[DFT-LDA] cubic Li3Sb, -0.5% uniaxial strain along [111]: V/N = 16 A^3/atom [experiment: unstrained Li3Sb (Fm-3m): volume = 17.64 Å³/atom (diffraction)]
[MACE-MPA-0 (machine-learned potential)] Ga3PAs2 [#119]: E_form = -0.4 eV per atom
[r²SCAN] TaIrSi [#62]: E_form = -0.9 eV per atom
[r²SCAN] Ta2W2Re3Ni2 [I4/mmm]: E_form = -0.2 eV per atom
[PET-OMat-S+D3(BJ) (machine-learned potential)] HfSiC2 [#115]: elastic tensor component C11 = 319.1 GPa, elastic tensor component C12 = 59.06 GPa, elastic tensor component C13 = 131.3 GPa, elastic tensor component C33 = 284.8 GPa, elastic tensor component C44 = -11.10 GPa
[GGA-PBE] rock-salt BaSe, -1.5% biaxial strain in the (001) plane: elastic strain energy = 5.159 meV per atom, mean in-plane stress σ∥ (positive = tensile) = -1.482 GPa
[GGA-PBE] TaOs [P4/nmm]: crystal density = 18.88 g cm⁻³, energy above the convex hull of competing phases = 53 meV per atom, energy of cohesion = 8.49 eV per atom, DOS at the Fermi level = 0.89 per eV per atom
[r²SCAN] Sr2CrWO6 [#225]: E_form = -2.8 eV per atom
[HSE] Cs3TeI [#221]: calculated min. direct gap = 1.99 eV
[AM05] B1 CaSe: hole eff. mass (directional harmonic avg.) = 0.386 m0
[r²SCAN+rVV10] Y3Bi4O8Cl5 [#99]: lightest principal electron mass = 0.32 m0, m*_DOS,e = 0.68 m0, splitting between the lowest and next conduction bands at the conduction band minimum = 1.15 eV, smallest splitting between the lowest and next conduction bands near the conduction band minimum = 1.14 eV, hole effective mass in the lightest direction = 0.82 m0, hole density-of-states effective mass = 2.33 m0
[r²SCAN] AgTaWO6 [#44]: V/N = 15 A^3/atom